Calculations on CdBiO₂At (P2₁/m, No. 11) with r2SCAN+rVV10 shifted to the HSE06 gap yield a refractive index at 589 nm for light polarized along b of 2.49, a RI at 589 nm (44° from the c axis) of 2.57 and a refractive index n at 36° from [100] (λ = 589 nm) of 2.68.
With r2SCAN+U shifted to the HSE06 gap, we obtain for LiLa2Fe2Po2O12 (P3) an index of refraction at 589 nm for light polarized perpendicular to the c-axis of 2.36 and a refractive index for 589 nm light polarised parallel to the c-axis of 2.21.
Calculations on β-NaFeO2-type GaLiS₂ with r2SCAN shifted to the HSE06 gap yield a RI at 589 nm (along a) of 2.23, a refractive index at 589 nm for light polarized along b of 2.21 and a refractive index for 589 nm light polarised parallel to the c-axis of 2.23.
Calculations on C₈H₁₄O₈ (P-1, No. 2) with r2SCAN+rVV10 shifted to the HSE06 gap yield a 589 nm refractive index along an indicatrix axis inclined at 51° to b of 1.54, a refractive index n at 11° from [100] (λ = 589 nm) of 1.56 and a RI at 589 nm (40° from the c axis) of 1.63.
Calculations on Tl2SbBr5 (C2) with r2SCAN+rVV10 shifted to the HSE06 gap yield a refractive index n at 8° from [100] (λ = 589 nm) of 2.28, a refractive index at 589 nm for light polarized nearly perpendicular to the ab plane of 2.43 and a refractive index at 589 nm for light polarized along b of 3.41.
Calculations on Ca2YPaN4 (P2/m) with r2SCAN shifted to the HSE06 gap yield a refractive index at 589 nm for light polarized nearly perpendicular to the ab plane of 2.63, a refractive index n at 5° from [100] (λ = 589 nm) of 2.80 and a refractive index at 589 nm for light polarized along b of 2.83.
With r2SCAN shifted to the HSE06 gap, we obtain for PbSeO₃ (P2₁/c, No. 14) a RI at 589 nm (37° from the c axis) of 2.11, a refractive index at 589 nm for light polarized along b of 2.11 and a refractive index n at 51° from [100] (λ = 589 nm) of 2.18. In experiments on PbSeO3 (P21/m), the refractive index is 2.12 (mineral optics).
With r2SCAN shifted to the HSE06 gap, we obtain for Y₄Si₃S₁₂ (R3c, No. 161) an index of refraction at 589 nm for light polarized perpendicular to the c-axis of 2.60 and a refractive index for 589 nm light polarised parallel to the c-axis of 2.61.